Calculated properties

HSE06 hybrid DFT run on tetraindium triselenide (In4Se3) (#58), N incorporated on the Se sublattice, 4g site at (0.35, 0.1, 0) (remark: further charges may be stable) finished: (-/+) charge transition level above the VBM = 0.55 eV, (-/+) charge transition level below the CBM = 0.05 eV
r2SCAN meta-GGA run on Ag2PtLa (#63) finished: product of resistivity and electron mean free path along the least favourable axis = 47.9 ×10⁻¹⁶ Ω m²
r2SCAN+rVV10 with HSE06 band edges run on IrTe6Br3 (#167), Se incorporated on the Br sublattice, in equilibrium with the host's decomposition products (remark: further charges may be stable) finished: formation energy (charge 0, Fermi level at VBM) = 0.64 eV, formation energy (charge -1, Fermi level at VBM) = 1.19 eV
r2SCAN meta-GGA run on CuAgZnAl (P4mm) finished: partial DOS of Cu 3d states at E_F per eV and Cu atom = 0.046, partial DOS of Ag 4d states at E_F per eV and Ag atom = 0.035, partial DOS of Zn 3d states at E_F per eV and Zn atom = 0.004, partial DOS of Al 3p states at E_F per eV and Al atom = 0.24
r2SCAN meta-GGA run on ordered Cd0.5Hg0.5O (#166) finished: formation energy = -0.84 eV atom⁻¹
BEEF-vdW run on ZnRuBa2O6 (#225) (remark: not the ground state) finished: formation energy = -1.92 eV atom⁻¹
r2SCAN+D3(BJ) run on Ag6Au (#166) finished: electronic DOS in a window of about ±0.2 eV centered on the Fermi energy = 0.268 states/eV per atom
DFT (PBEsol) run on GdTaO4 (P2/c) finished: high-frequency dielectric constant = 4.91, ε_ionic = 12.2, index of refraction = 2.22, birefringence magnitude = 0.123, normal-incidence reflectivity from ε_∞ = 0.143, electronic polarizability volume = 10.1 Å³ per formula unit
r2SCAN meta-GGA run on GaPO2S2 (#5) finished: high-frequency dielectric constant = 3.66, ε_ionic = 2.79, index of refraction = 1.91, birefringence magnitude = 0.137, normal-incidence reflectivity from ε_∞ = 0.098, electronic polarizability volume = 12.7 Å³ per formula unit
r2SCAN+rVV10 run on BaSiSe3 (#12) (remark: has imaginary modes) finished: most negative phonon frequency = -29 cm^-1, maximum phonon frequency = 498 cm^-1, highest zone-centre LO frequency = 498 cm^-1
HSE06 hybrid DFT run on amorphous W–O (25 at.% W and 75 at.% O), Ag interstitial defect (remark: this method missed its lab check; a learned potential made the glass) finished: site-to-site standard deviation of the vertical transition level (+2 → +1) relative to the valence band maximum = 0.18 eV
HSE06 hybrid DFT run on ordered Sn0.5Si0.125Ge0.375 (#25), sheared by +6.75% between the [001] and [100] axes finished: electronic DOS in a window of about ±0.2 eV centered on the Fermi energy = 0.050 states/eV per atom, strain energy per atom = 16.81 meV atom⁻¹, shear stress = 2.772 GPa
r2SCAN+rVV10 run on Sb2Te3(0001) with a CuAu3(111) overlayer (remark: this method failed a lab check: work of separation) finished: ideal work of separation = 0.828 J/m2
r2SCAN meta-GGA run on TlAlK2I6 (#146), fixed K2ScTlI6 cell finished: mean NN distance = 3.025 Å, average Al-site bond length (6 nearest neighbors) = 2.806 Å
HSE06 hybrid DFT run on BZO (BaZrO3) (#74) finished: calculated direct band gap = 4.70 eV, calculated band gap with SOC = 4.67 eV [experimental value: BaZrO3 (Pm-3m): band gap 5.1 eV (powder, UV-vis diffuse reflectance); BaZrO3 (cubic perovskite, Pm-3m): smallest direct gap 4.89 eV (UV-visible transmittance)]
r2SCAN+rVV10 run on MnCd4Se4Te (#82) finished: mean atomic volume = 28.7 Å³/atom
r2SCAN meta-GGA run on Cr2AgSe4 (#227) finished: rms atomic displacement of silver per Cartesian direction at 298 K = 0.115 Å, rms atomic displacement of chromium per Cartesian direction at 298 K = 0.100 Å, rms atomic displacement of selenium per Cartesian direction at 298 K = 0.100 Å
r2SCAN meta-GGA run on InAgMg3 (#221) finished: spectral reflectance R(λ) at 450 nm = 82 %, spectral reflectance R(λ) at 550 nm = 80 %, spectral reflectance R(λ) at 633 nm = 78 %, spectral reflectance R(λ) at 650 nm = 78 %
r2SCAN meta-GGA run on Cu2Pt8Cr (#12) finished: magnitude of m_s(Cr) with SOC = 3.02 Bohr magnetons
HSE06 hybrid DFT run on gittinsite (ZrCaSi2O7), P incorporated on the Si sublattice finished: (-/+) charge transition level above the VBM = 5.59 eV, (-/+) charge transition level below the CBM = 1.00 eV, (2-/-) charge transition level above the VBM = 6.30 eV, (2-/-) charge transition level below the CBM = 0.29 eV, (3-/2-) charge transition level above the VBM = 6.51 eV, (3-/2-) charge transition level below the CBM = 0.08 eV
PBEsol+DMFT run on MnFeCo2Si2 (P21/c), 2 + 2 superlattice finished: maximum dynamically screened moment of a d shell in the paramagnetic state = 2.767 Bohr magnetons, maximum equal-time d-shell moment = 3.095 Bohr magnetons
r2SCAN+rVV10 run on Cu3SbTe4 (I-42m) finished: volume-specific absorption cross-section σ_abs/V of a small sphere in H₂O (400–700 nm) = 14 μm²/μm³, volume-specific absorption cross-section σ_abs/V of a small sphere in H₂O (700–1350 nm) = 6.6 μm²/μm³
r2SCAN meta-GGA run on In14SnBi (P4/mmm) finished: Im ε_inter at ħω = 0.5 eV = 217, Im ε_inter at ħω = 0.75 eV = 91, Im ε_inter at ħω = 1 eV = 51, Im ε_inter at ħω = 1.25 eV = 37, Im ε_inter at ħω = 1.5 eV = 32, Im ε_inter at ħω = 2 eV = 18
r2SCAN meta-GGA run on Ir2LaB2 (#70), (1 1 1) surface plane finished: γ_surf = 1.44 J/m2
r2SCAN meta-GGA run on Sr3Pd2P4 (C2/m) finished: plasma frequency = 3.2 eV, rms Fermi velocity = 0.49 ×10⁶ m/s, spin-summed Fermi-level DOS = 0.36 per eV per atom, λ_e-ph = 0.68, transport electron-phonon coupling constant = 0.89, median phonon energy weighted by α_tr²F(ω)/ω = 15 meV
r2SCAN meta-GGA run on GaTl2F8 (#12) finished: Im ε_inter at ħω = 0.5 eV = 4.0, Im ε_inter at ħω = 0.75 eV = 7.9, Im ε_inter at ħω = 1 eV = 2.0, Im ε_inter at ħω = 1.25 eV = 0.53, Im ε_inter at ħω = 1.5 eV = 0.17, Im ε_inter at ħω = 2 eV = 0.02
HSE06 hybrid DFT run on KH3Cu2S2O10 (C2/m), neutral S interstitial, 36-atom cell, from the pure elements finished: defect formation enthalpy ΔH_f = 3.46 eV
r2SCAN meta-GGA run on Al5CuPdSr (#44) finished: mean atomic volume = 18.4 Å³/atom
r2SCAN meta-GGA run on In7Ni4Ca3 (#12) finished: partial DOS of Ca 3d states at E_F per eV and Ca atom = 0.33, partial DOS of Ni 3d states at E_F per eV and Ni atom = 0.56, partial DOS of In 5s states at E_F per eV and In atom = 0.046, partial DOS of In 5p states at E_F per eV and In atom = 0.40
TASK run on Hf2CaSrN4 (#99), biaxially strained by +0.8% in the (001) plane finished: calculated VBM–CBM gap = 2.55 eV
r2SCAN meta-GGA run on GdBi2O4Cl (P4/mmm) finished: vibrational free energy F_vib at T = 50 K = 47 meV atom⁻¹, vibrational free energy F_vib at T = 100 K = 43 meV atom⁻¹, vibrational free energy F_vib at T = 200 K = 28 meV atom⁻¹, vibrational free energy F_vib at T = 298 K = 4 meV atom⁻¹, vibrational free energy F_vib at T = 600 K = -111 meV atom⁻¹, vibrational free energy F_vib at T = 1000 K = -320 meV atom⁻¹
r2SCAN+rVV10 run on AlSr3Sb3 (#62) finished: E_above_hull = 12 meV atom⁻¹, atomization energy per atom = 3.63 eV atom⁻¹, crystal density = 4.67 g/cc, DFT+SOC formation energy = -1.065 eV atom⁻¹ [experimental value: AlSr3Sb3 (Cmce): density 4.58 g/cm³ (theoretical density from unit cell)]